Computed values

| formula | space group | system | observed | theory | remark | result |
|---|---|---|---|---|---|---|
| PbBi2Po2S2 | R-3m | temp. 300 K | - | r²SCAN+rVV10 | - | median mean free path Λ of thermal energy carriers 18 nm; thermal-conductivity-weighted median phonon group velocity 1.2 km s⁻¹; median relaxation time of heat-carrying phonons 15 ps |
| EuCdB5O10 | P21/c | at 600 K | - | r²SCAN | - | median mean free path Λ of thermal energy carriers 15 nm; thermal-conductivity-weighted median phonon group velocity 2.8 km s⁻¹; median relaxation time of heat-carrying phonons 4.5 ps |
| KCeCl5 | C2/c | - | - | r²SCAN+rVV10 | - | bulk modulus B 11 GPa |
| NiPd2Pt2 | R-3m | - | - | r²SCAN | - | 400–700 nm absorption cross section per volume of a sphere in water in the small-particle limit 14 μm²/μm³; 700–1350 nm absorption cross section per volume of a sphere in water in the small-particle limit 2.7 μm²/μm³ |
| SrPtAl | Pbcm | - | - | r²SCAN | - | density of electronic states at εF 0.41 per eV per atom |
| LaPd2Sn | Pnma | - | - | r²SCAN | - | density of electronic states at εF 0.31 per eV per atom |
| MgGa2GeO6 | C2/c | temp. 300 K | - | r²SCAN | - | cubic force at classical thermal amplitudes (% of harmonic) 15; percent of heat-carrying phonon scattering due to four-phonon processes 8; coherences' conductivity κC as a percentage of total lattice thermal conductivity 18 |
| ordered GaSe0.75S0.25 | P63mc | uniaxially strained by +2.4% along [1-100] | - | HSE06+D3(BJ) | - | calculated bandgap 1.74 eV |
| interface between Tm and CdS(0001) | - | - | - | r²SCAN with HSE06 band edges | this method failed a lab check: a barrier's change between two contacts on one III–V crystal; this method failed a lab check: a barrier's change between two nitrides or other such compounds on Si or Ge; 4f levels left out | n-SBH 0.13 eV; p-SBH 2.03 eV |
| AlSnO3 | P-31m | temp. 600 K | - | r²SCAN | - | lattice heat conductivity 9.5 W m⁻¹ K⁻¹; lattice thermal conductivity κl in the absence of isotopic disorder 9.6 W m⁻¹ K⁻¹; κL at 100 nm grain size 5.4 W m⁻¹ K⁻¹; lattice thermal diffusivity 3.5 mm²/s; constant-volume heat capacity 2.71 MJ/(m³ K); specific-heat-weighted anharmonic phonon linewidth in percent of frequency 2.4 |
| NaY(PO4)F | C2/m | temp. 300 K | - | r²SCAN | - | cutoff frequency for 50% of the phonon heat transport 68 cm^-1; cutoff frequency for 90% of the phonon heat transport 290 cm^-1 |
| La2PaN4 | Pbam | - | - | HSE | - | maximum absolute site-projected moment within N spheres 0.31 μB; maximum absolute site-projected moment within Pa spheres 0.15 μB |
| β-K2SO4-type dibarium silicate | - | missing Si atom (VSi) | - | r²SCAN with HSE06 band edges | further charges may be stable | charge-state transition level (3+/2+) referenced to the VBM 0.57 eV; charge-state transition level (3+/2+) under the CBM 5.85 eV; charge-state transition level (2+/+) referenced to the VBM 1.78 eV; charge-state transition level (2+/+) under the CBM 4.64 eV; charge-state transition level (+/0) referenced to the VBM 2.07 eV; charge-state transition level (+/0) under the CBM 4.35 eV |
| ErCoSn | Pnma | - | - | r²SCAN | - | bulk modulus B 80 GPa |
| Y5Zr4 | I4/mmm | - | - | r²SCAN | - | bulk modulus B 53 GPa |
| Mg2Cu3Ge | R-3m | - | - | r²SCAN | - | ε′(633 nm) -20; imaginary part of the dielectric function at 633 nm 21 |
| Mn3O2F4 | P42/mnm | temp. 600 K | - | r²SCAN+U | - | lattice thermal conductivity along the a axis 3.2 W m⁻¹ K⁻¹; κL along b 3.2 W m⁻¹ K⁻¹; lattice thermal conductivity κl in the c direction 5.8 W m⁻¹ K⁻¹ |
| B1 yttrium monoselenide | - | - | volume = 23.76 Å³/atom (diffraction) | r²SCAN | - | atomic volume 23.8 Å^3/atom |
| Ca2Ag4Zn5 | Fmmm | - | - | r²SCAN | - | spectral reflectance R(λ) at 450 nm 64 %; spectral reflectance R(λ) at 550 nm 68 %; spectral reflectance R(λ) at 633 nm 69 %; spectral reflectance R(λ) at 650 nm 69 % |
| Pr2O2Se (praseodymium oxyselenide) | P-3m1 | - | - | r²SCAN | - | formation energy per atom -3.43 eV per atom |
| Mg2Ag3Au4 | C2/m | - | - | r²SCAN | - | spectral reflectance R(λ) at 450 nm 66 %; spectral reflectance R(λ) at 550 nm 78 %; spectral reflectance R(λ) at 633 nm 86 %; spectral reflectance R(λ) at 650 nm 87 % |
| LiCo2Ni5 | Fmm2 | - | - | r²SCAN+DMFT at 600 K with a fixed double counting, paramagnetic | - | DMFT spectral gap in the paramagnetic state 0.0 eV; maximum DMFT instantaneous local moment √⟨m_z²⟩ 1.59 μB; largest persistent on-site moment along one axis in the paramagnetic DMFT solution 0.83 μB |
| CoInZrS3 | Cmcm | - | - | HSE | - | calculated bandgap 1.11 eV |
| CH4N3Rb (rubidium guanidinate) | Pnma | free carriers (electrons) | - | HSE06 + SOC | - | Seebeck coefficient at room temperature and a carrier concentration of 1e+18 cm⁻³ -674 uV/K; Seebeck coefficient at room temperature and a carrier concentration of 1e+19 cm⁻³ -476 uV/K; Seebeck coefficient at room temperature and a carrier concentration of 1e+20 cm⁻³ -278 uV/K; Seebeck coefficient at room temperature and a carrier concentration of 1e+21 cm⁻³ -92 uV/K |
| FeB2 (iron diboride) | Pnma | - | - | r²SCAN | - | ρ 6.07 g/cm^3; energy above the convex hull of competing phases 40 meV per atom; cohesive energy Ec 5.80 eV per atom |
| Sr2AgBi | P4/mmm | - | - | r²SCAN+rVV10 | - | calculated bandgap 0.00 eV |
| Bi2TeO6 | P21/c | Cl-for-O substitution (ClO), 4e (0.26, 0.78, 0.1), μi from equilibrium with the host's decomposition phases | - | r²SCAN with HSE06 band edges | - | formation energy in the +1 charge state with the Fermi level at the valence band maximum -0.08 eV; formation energy in the 0 charge state with the Fermi level at the valence band maximum 3.09 eV; formation energy in the -1 charge state with the Fermi level at the valence band maximum 5.88 eV |
| ZrNbGe | Pnma | (112) surface | - | r²SCAN | - | work function Φ 3.94 eV |
| Li4MgAu | P6/mmm | - | - | r²SCAN | - | phonon-limited resistivity at room temperature along the most conductive direction (r2SCAN) 13.14 μΩ-cm; ρ_max/ρ_min over crystal directions in r2SCAN 1.33; electrical resistivity due to phonon scattering at 77 K, calculated with Ziman's formula and the r2SCAN functional 2.54 μΩ-cm; r2SCAN relative temperature coefficient of the electron-phonon resistivity, d(ln ρ)/dT, at room temperature 0.370 % per K; Drude mean free time of electrons at room temperature from the r2SCAN functional 7.7 fs; unscreened plasma frequency ωp from the r²SCAN functional 6.36 eV |
| Mn3ZnS2Te2 | Pm | applied [001]–[010] shear of +3.6% | - | BLYP+U | - | largest on-site spin moment 4.556 μB |
| rhombohedral lithium metatantalate | - | Ge_i diffusion, +4 charge state | - | HSE | - | energy barrier for three-dimensional migration 2.94 eV |
| LiFe(SeO3)2 | I-42d | - | - | r²SCAN+U and HSE06 | - | maximum thickness-shear-mode (TSM) coupling coefficient k² 1.6 %; thin-film piezo coefficient e31f (max.) 0.19 C m⁻²; maximum piezoelectric energy-harvesting figure of merit (FOM) 0.46 GPa |